First-principles data

Sr2TiSiO6 in Fm-3m by r²SCAN → D_calc 5.35 g/cc, E_compound − E_competing phases 85 meV atom⁻¹, E_coh 6.28 eV per atom
Sr2HfRuO6 in I4/m by r²SCAN → D_calc 7.10 g/cc
Mg3MnTe4 in I-42m by r²SCAN → D_calc 3.98 g/cc, E_compound − E_competing phases 11 meV atom⁻¹, E_coh 3.12 eV per atom
TaNb2Sn in P4/nmm by r2SCAN+rVV10 → D_calc 10.66 g/cc, E_compound − E_competing phases 197 meV atom⁻¹, E_coh 6.35 eV per atom, density of states at the Fermi energy 0.86 per eV per atom
Zr4BeB7 in P6/mmm by r²SCAN → D_calc 5.86 g/cc, E_compound − E_competing phases 7 meV atom⁻¹, E_coh 6.79 eV per atom, density of states at the Fermi energy 0.18 per eV per atom
amorphous GeAsSe (atomic ratio Ge:As:Se = 46:18:36) by r2SCAN+rVV10 (remark: a learned potential made the glass) → material density 4.78 g/cc
Na3Mn2P3 in P-1 by r²SCAN → D_calc 2.89 g/cc, E_compound − E_competing phases 18 meV atom⁻¹, E_coh 3.13 eV per atom
RbK2Nb3O9 in P3m1 by HSE → D_calc 4.918 g/cc, ⟨dNN⟩ 2.049 Å, lattice parameter a 5.704 Å, unit-cell parameter c 7.025 Å, average distance from K to its 12 nearest neighbors 2.857 Å, average distance from Rb to its 12 nearest neighbors 2.866 Å
Ca2TiSn2O8 in C2/m by r2SCAN+rVV10 → D_calc 4.79 g/cc, E_coh 5.72 eV per atom
In2Al10AsP7Sb4 in Cm by r²SCAN → D_calc 3.628 g/cc, ⟨dNN⟩ 2.461 Å, lattice parameter a 41.08 Å, b 4.091 Å, unit-cell parameter c 7.067 Å, β angle of the conventional unit cell 99.90 deg
Cd6Ga2N in Fm-3m by r²SCAN → D_calc 7.710 g/cc, ⟨dNN⟩ 2.521 Å, lattice parameter a 8.935 Å, Cd-site bond distance averaged over the first neighbor shell 2.339 Å
Ag3RuO4 in P4122 by r²SCAN → D_calc 7.60 g/cc
Mg2SnPbPAs3 in P1 by r²SCAN → D_calc 4.719 g/cc, ⟨dNN⟩ 2.580 Å, lattice parameter a 6.053 Å, b 6.096 Å, unit-cell parameter c 7.376 Å, average distance from Sn to its 4 nearest neighbors 2.594 Å
amorphous Ga29As21Ge11Se39 by r2SCAN+rVV10 (remark: a learned potential made the glass) → material density 4.87 g/cc
C2H2N2S2 in Pbca, at 3 GPa by r2SCAN+D3(BJ) → D_calc 2.051 g/cc, ⟨dNN⟩ 1.283 Å, shortest H–X distance (X in the first shell) 1.044 Å, distance from H to its farthest first-shell neighbor 1.080 Å, dilatation ΔV/V -14.84 %
niobium (Nb) in Fddd by r²SCAN → D_calc 8.41 g/cc [expt.: Nb (phase not stated): density 8.5886 g/cm³ (80 K)]
Bi3ScO6 in Cc, NM calculation by r²SCAN → D_calc 7.85 g/cc, E_coh 4.64 eV per atom
amorphous FeCrB (atomic ratio Fe:Cr:B = 73:16:11) by r²SCAN (remark: a learned potential made the glass) → material density 7.27 g/cc
sodium hafnate (Na2HfO3) in C2/m by r2SCAN+rVV10 → D_calc 6.25 g/cc, E_coh 5.80 eV per atom
amorphous GeSe by r2SCAN+rVV10 (remark: a learned potential made the glass) → material density 4.78 g/cc
La2CuThO6 in P4/mmm by r²SCAN → D_calc 7.70 g/cc, E_compound − E_competing phases 1 meV atom⁻¹, E_coh 6.74 eV per atom
Ru3Si in I4/mmm by r²SCAN → D_calc 10.44 g/cc, E_compound − E_competing phases 202 meV atom⁻¹, E_coh 6.02 eV per atom, density of states at the Fermi energy 0.82 per eV per atom
Hf2Pd in I4/mmm by r²SCAN → D_calc 13.31 g/cc, ⟨dNN⟩ 2.876 Å, lattice parameter a 3.268 Å, unit-cell parameter c 10.83 Å, ⟨d⟩ from the Hf site to its 9 NNs 2.997 Å [expt.: a = 3.251, c = 11.061 Å (X-ray powder diffraction)]
RaMn2Sb2 in P-3m1 by r²SCAN → D_calc 6.09 g/cc, E_compound − E_competing phases 84 meV atom⁻¹, E_coh 3.23 eV per atom